In6Cu6La [Immm, no. 71]
functional: r²SCAN
unscreened Drude plasma energy: 5.10 eV
smallest principal value of unscreened ħω_p: 4.68 eV
lowest plasmon energy: 12.37 eV
negative of the ratio of the real to the imaginary part of the permittivity at 633 nm: 0.31
solar absorptance α_s (opaque): 34 %
visible light transmission (VLT) through a 10 nm film: 17 %

ordered InP0.75Sb0.25 [R3m, no. 160], in the unit cell of In4As3Sb
functional: GFN1-xTB (tight binding)
lowest zone-center optical phonon frequency (negative if imaginary): 18.50 1/cm

Pr3Si6N11 [P4bm, no. 100]
functional: r²SCAN
V/N: 12.5 Å³ per atom
measured: volume 12.35 Å³/atom (diffraction)

NaCr2AmO8 [I-4m2]
functional: r²SCAN
calculated VBM–CBM gap: 0.58 eV

Rh6LaSi4 [P-6m2, no. 187]
functional: r²SCAN
a-axis plasma energy: 3.2 eV
ω_p (E ∥ c): 3.8 eV

RuCoBiSrO6 [Pc, no. 7]
functional: r²SCAN+U
Ru 4d orbital occupancy per atom: 5.6
VBM-referenced center of mass of the occupied Ru 4d partial DOS: -4.22 eV
O 2p orbital occupancy per atom: 5.0
VBM-referenced center of mass of the occupied O 2p partial DOS: -3.24 eV

Sb2Si3O9 [P63/m]
functional: r²SCAN+rVV10
specific heat capacity at constant volume c_V (T = 298 K): 0.491 J g⁻¹ K⁻¹

AuPClF3 [Pnma, no. 62]
functional: r²SCAN+rVV10
phonon free energy at 50 K: 57 meV per atom
phonon free energy at 100 K: 52 meV per atom
phonon free energy at 200 K: 33 meV per atom
phonon free energy at 298 K: 5 meV per atom
phonon free energy at 600 K: -118 meV per atom
phonon free energy at 1000 K: -335 meV per atom

Rb2InAt6O18 [R-3]
functional: HSE06
highest O on-site moment magnitude within atom-centered spheres: 0.10 Bohr magnetons

In7Ag2Sr3 [R-3m, no. 166]
functional: r²SCAN
average partial charge on strontium by Bader partitioning: 1.32 e
average partial charge on silver by Bader partitioning: -0.53 e
average partial charge on indium by Bader partitioning: -0.42 e

AlTi3C (0 1 0) surface [Cmcm, no. 63], terminated by a half layer of Al over 2 Ti
functional: r²SCAN
work function φ: 4.07 eV

AgCu4Yb [F-43m, no. 216]
functional: r²SCAN
rigidity modulus: 40.1 GPa
Young modulus: 107 GPa
Poisson's ratio: 0.34
theoretical density: 10.1 g/cm3
K: 110 GPa
A^U: 0.00

CeLiSi2 [Pnma, no. 62]
functional: r²SCAN
resistivity–mean free path product along the worst axis: 56.2 ×10⁻¹⁶ Ω m²

Zr3MnRb2O8 [R3m, no. 160]
functional: r²SCAN+U
net magnetization: 0.00 μB per atom

cubic BaSnO3 [Pm-3m], (100) surface, ending in SnO2 over BaO, from the bulk band edges
functional: r²SCAN
VBM depth below vacuum: 6.00 eV
measured: BaSnO3 (Pm-3m): surface ionisation energy 7.01 eV

AlLaCl6 [Fm-3m, no. 225]
functional: HSE06
calculated minimum vertical band gap: 5.163 eV